compound & space group & case & experiment & functional & remark & result \\
\hline
Sr2CoTcO6 & P-1 & - & - & r2SCAN+U shifted to the HSE06 gap & - & refractive index at 589 nm (at 35° from b) 2.54; refractive index at 589 nm (at 36° from a) 2.82; refractive index at 589 nm (at 42° from c) 3.02 \\
Li3Mg2Ni2 & R-3m & - & - & r²SCAN & - & density 3.05 g/cm³; cohesive energy 2.46 eV/atom; states at Fermi level 0.464 per eV per atom \\
ZrTi3N4O2 & Cm & - & - & HSE & - & volume 11 Å³/atom \\
SrBi6O4(PO4)4 & P-1 & - & - & r²SCAN & - & elastic constant (C45) 7.0 GPa; elastic constant (C46) 3.7 GPa; elastic constant (C56) 6.3 GPa \\
orthorhombic perovskite CaZrO3 & - & - & volume 12.87 Å³/atom (diffraction) & r²SCAN & - & volume 13 Å³/atom \\
CdF2 (110)/BeTe (110) heterointerface & - & - & - & r2SCAN+rVV10 with HSE06 band edges & - & valence offset (film less substrate) -4.43 eV; conduction offset (film less substrate) -1.59 eV \\
MgTiMoO6 & P4_2nm & - & - & r²SCAN & - & gap slope with pressure 10.1 meV/GPa; computed gap slope with log volume -1.88 eV; computed least direct gap slope with log volume -2.89 eV; hydrostatic bulk modulus 185 GPa \\
(100)-oriented InF2 surface & C2/c & terminated by half a plane of In over F, from the bulk band edges & - & r²SCAN & - & surface ionization energy 5.0 eV \\
211 MAX phase Cr2AlC & - & - & - & GGA-PBEsol & - & net magnetic moment 0.0 μB/atom \\
Sr2CaAg4Zn3 & P-4m2 & - & - & r²SCAN & - & plasma frequency 4.11 eV; rms Fermi velocity 5.37 ×10⁵ m/s; resistivity times mean free path 17.3 ×10⁻¹⁶ Ω m²; lowest plasma frequency 3.34 eV; highest plasma frequency 4.45 eV; resistivity times mean free path along best axis 15.2 ×10⁻¹⁶ Ω m² \\
LiTl3Ga2I6 & C2/m & - & - & r2SCAN+rVV10 & - & formation energy -0.7 eV/atom \\
ordered Mg0.8Hg0.2O & I4/m & - & - & HSE & - & volume 10 Å³/atom \\
Rb2ZrSeS2 & Cmcm & - & - & r2SCAN+rVV10 & - & quadrupole coupling size (Zr) 24.3 MHz; highest NQR line (Zr) 7.07 MHz; field gradient Vzz (Se) -3.62 ×10²¹ V/m²; field gradient's asymmetry (Se) 0.12; field gradient Vzz (S) -0.27 ×10²¹ V/m²; field gradient's asymmetry (S) 0.20 \\
Ta9VO25 & I-4 & - & - & r²SCAN & - & mean on site force constant (Ta) 531 N/m; mean on site force constant (V) 765 N/m; mean on site force constant (O) 247 N/m \\
Sc2Zn5Al & Amm2 & - & - & r²SCAN & metallic, and in good metals electrons carry most of the heat & electronic thermal conductivity by Wiedemann Franz at 300 K 34 W/(m K); bulk over shear modulus 3.19; longitudinal sound speed 4.66 km/s; transverse sound speed 2.19 km/s; mean sound speed 2.46 km/s; Debye temperature 290 K; minimum lattice thermal conductivity 0.78 W/(m K) \\
Im-3m Mo(110) on C2/c Bi2Se3O10(100) & - & - & - & r2SCAN+rVV10 & this method failed a lab check: work of separation & work of separation 3.86 J/m² \\
BaLa2O4 & Pnma & interstitial H, in the growth that favours it most & - & r2SCAN with HSE06 band edges & further charges may be stable & formation energy with Fermi level at valence band top (charge +1) -1.95 eV; formation energy with Fermi level at valence band top (charge -1) 4.48 eV \\
Ti4Ni2O & Fd-3m & - & - & revPBE+D3 & - & spin moment of Ti 0.12 μB \\
Ba4InSbO8 & Cmmm & - & - & r²SCAN & - & electron Frohlich coupling 2.17; electron polaron binding 111 meV; electron polaron mass 0.63 m_e; mean longitudinal polar phonon 50 meV \\
CuAl3P2Te2 & P-4m2 & - & - & HSE & - & computed smallest direct gap 1.422 eV \\
ZrCuGeSi & P4/nmm & - & - & r²SCAN & - & shear modulus 86 GPa; Young's modulus 212 GPa \\
MnPt3Zn2 & P4/mmm & - & - & r²SCAN & - & mean Bader charge (Mn) 0.99 e; mean Bader charge (Pt) -0.77 e; mean Bader charge (Zn) 0.65 e \\
YB12 & Fm-3m & - & volume 8.11 Å³/atom (diffraction) & r²SCAN & - & volume 8 Å³/atom \\
Mg2ScNbO6 & C2/m & - & - & HISS & - & computed band gap 5.0 eV \\